First-principles data

Within r²SCAN, LiZrCu4 (F-43m) is found to have a crystal density of 7.08 g/cm3, a decomposition energy (negative if stable) of 36 meV per atom, a cohesive energy Ec of 3.91 eV atom⁻¹ and a DOS at the Fermi level of 0.60 per eV per atom.
Within r2SCAN+rVV10, Cs2NaAcI6 (Pmc21) is found to have a crystal density of 4.65 g/cm3 and a cohesive energy Ec of 3.24 eV atom⁻¹.
tetragonal K3BN2 (P42/mnm) was studied in r2SCAN+rVV10, where its crystal density equals 2.26 g/cm3 and its cohesive energy Ec equals 3.67 eV atom⁻¹.
orthorhombic Rb2LiAsO4 (Cmc21) was studied in GGA-PBE, where its crystal density equals 3.72 g/cm3, its decomposition energy (negative if stable) equals -28 meV per atom and its cohesive energy Ec equals 4.09 eV atom⁻¹.
Within r2SCAN+rVV10, trigonal dicesium plutonium hexachloride (P-3m1) is found to have a crystal density of 4.24 g/cm3, a decomposition energy (negative if stable) of -114 meV per atom and a cohesive energy Ec of 3.81 eV atom⁻¹.
Within r2SCAN+U, tetragonal ordered Cs0.5Rb0.5NiF3 (P4/mmm) is found to have a crystal density of 5.29 g/cm3 and a decomposition energy (negative if stable) of 29 meV per atom.
hexagonal PrPdSn (P-62m) was studied in r²SCAN, where its crystal density equals 8.64 g/cm3, its decomposition energy (negative if stable) equals -39 meV per atom and its DOS at the Fermi level equals 0.32 per eV per atom.
Within r²SCAN, monoclinic DyO(OH) (P21/m) is found to have a crystal density of 7.39 g/cm3. As measured, it has a density of 7170 kg/m³ (monoclinic).
tetragonal cerium oxychloride (P4/nmm) was studied in r2SCAN+U, where its crystal density equals 5.55 g/cm3 and its decomposition energy (negative if stable) equals -195 meV per atom. When CeOCl (P4/nmm) is measured, the density is 5.5 g/cm³ (tetragonal).
Within GGA-PBE, aluminum arsenide is found to have a crystal density of 3.60 g/cm3, a decomposition energy (negative if stable) of -488 meV per atom and a cohesive energy Ec of 3.69 eV atom⁻¹. When it is measured, the density is 3.76 g/cm³ (zincblende) and the cohesive energy is 3.82 eV per atom (with the zero-point energy taken out).
monoclinic LiSiF5 (C2/c) was studied in r2SCAN+rVV10, where its crystal density equals 2.98 g/cm3, its decomposition energy (negative if stable) equals 32 meV per atom and its cohesive energy Ec equals 4.94 eV atom⁻¹.
tetragonal PdIn4 (P4/mcc) was studied in r2SCAN+rVV10, where its crystal density equals 8.19 g/cm3, its decomposition energy (negative if stable) equals 74 meV per atom, its cohesive energy Ec equals 3.24 eV atom⁻¹ and its DOS at the Fermi level equals 0.36 per eV per atom.
Within r2SCAN+rVV10, NaCaNi4As4 (P4/mmm) is found to have a crystal density of 6.20 g/cm3, a decomposition energy (negative if stable) of 3 meV per atom, a cohesive energy Ec of 4.08 eV atom⁻¹ and a DOS at the Fermi level of 0.52 per eV per atom.
Within r²SCAN, orthorhombic Ruddlesden–Popper La4310 (Cmce) is found to have a crystal density of 7.15 g/cm3, a decomposition energy (negative if stable) of -3 meV per atom, a cohesive energy Ec of 6.11 eV atom⁻¹ and a DOS at the Fermi level of 0.11 per eV per atom. In experiments on La4Ni3O10 (Fmmm), the density is 7.16 g/cm³ (powder, 298 K, from literature cell parameters, X-ray density).
Within r²SCAN, monoclinic AgCoF5 (C2/c) is found to have a crystal density of 4.60 g/cm3 and a cohesive energy Ec of 3.52 eV atom⁻¹.
monoclinic LiBaInP2 (C2/c) was studied in GGA-PBE, where its crystal density equals 4.23 g/cm3 and its cohesive energy Ec equals 3.33 eV atom⁻¹.
cubic Tl3NbS4 (I-43m) was studied in r²SCAN, where its crystal density equals 6.00 g/cm3, its decomposition energy (negative if stable) equals -54 meV per atom and its cohesive energy Ec equals 3.86 eV atom⁻¹.
TiTaB4 (Pmma) was studied in r²SCAN, where its crystal density equals 8.54 g/cm3, its decomposition energy (negative if stable) equals 8 meV per atom, its cohesive energy Ec equals 7.17 eV atom⁻¹ and its DOS at the Fermi level equals 0.22 per eV per atom.
tetragonal Na5AuO2Te (P4/mmm) was studied in r²SCAN, where its crystal density equals 4.08 g/cm3, its decomposition energy (negative if stable) equals 24 meV per atom and its cohesive energy Ec equals 3.05 eV atom⁻¹.
monoclinic Na2Sn3 (P21/m) was studied in r²SCAN, where its crystal density equals 4.14 g/cm3, its cohesive energy Ec equals 2.51 eV atom⁻¹ and its DOS at the Fermi level equals 0.19 per eV per atom.
Within r²SCAN, Li5P (P-3m1) is found to have a crystal density of 1.27 g/cm3, a cohesive energy Ec of 2.33 eV atom⁻¹ and a DOS at the Fermi level of 0.073 per eV per atom.
rhombohedral Sm8Ag31In9 (R3m) was studied in r²SCAN, where its crystal density equals 9.44 g/cm3, its decomposition energy (negative if stable) equals 28 meV per atom and its DOS at the Fermi level equals 0.26 per eV per atom.
Within r²SCAN, cubic NpPd3 is found to have a crystal density of 13.07 g/cm3, a decomposition energy (negative if stable) of -108 meV per atom, a cohesive energy Ec of 4.88 eV atom⁻¹ and a DOS at the Fermi level of 0.79 per eV per atom.
CaCd3 (Pm-3m) was studied in GGA-PBE, where its crystal density equals 6.14 g/cm3, its decomposition energy (negative if stable) equals 35 meV per atom, its cohesive energy Ec equals 1.28 eV atom⁻¹ and its DOS at the Fermi level equals 0.54 per eV per atom.
Within r²SCAN, monoclinic Y2Nb3Si4 (P21/c) is found to have a crystal density of 5.82 g/cm3, a decomposition energy (negative if stable) of -67 meV per atom, a cohesive energy Ec of 6.00 eV atom⁻¹ and a DOS at the Fermi level of 0.47 per eV per atom.
Within r2SCAN+rVV10, monoclinic Ca2ThI6 (P21/m) is found to have a crystal density of 5.06 g/cm3, a decomposition energy (negative if stable) of 31 meV per atom and a cohesive energy Ec of 3.78 eV atom⁻¹.
Hf2Ta3C3N2 (I4/mmm) was studied in r²SCAN, where its crystal density equals 14.11 g/cm3, its cohesive energy Ec equals 8.06 eV atom⁻¹ and its DOS at the Fermi level equals 0.32 per eV per atom.
Within r²SCAN, hexagonal MgIr3B2 (P6222) is found to have a crystal density of 13.76 g/cm3, a decomposition energy (negative if stable) of 72 meV per atom, a cohesive energy Ec of 6.27 eV atom⁻¹ and a DOS at the Fermi level of 0.45 per eV per atom.
Within r²SCAN, rhombohedral B7C2N7 (R3m) is found to have a crystal density of 3.50 g/cm3, a decomposition energy (negative if stable) of 133 meV per atom and a cohesive energy Ec of 6.81 eV atom⁻¹.
Within r²SCAN, orthorhombic potassium pertechnetate (Pnma) is found to have a crystal density of 3.33 g/cm3, a decomposition energy (negative if stable) of 18 meV per atom and a cohesive energy Ec of 4.90 eV atom⁻¹.
Within GGA-PBEsol, β-brass (CuZn) (Pm-3m) is found to have a crystal density of 8.690 g/cm3, an average nearest-neighbor distance of 2.520 Å, an a of 2.910 Å and a mean Cu-site bond distance (CN = 8) of 2.520 Å. As measured, it has a density of 8.32 g/cm³ (zhanghengite, calculated from X-ray cell) and a = 2.94 Å (β-brass, CsCl type, 298 K).
Within r2SCAN+D4, trigonal Hg3SiTe2F6 (P-3m1) is found to have a crystal density of 7.09 g/cm3.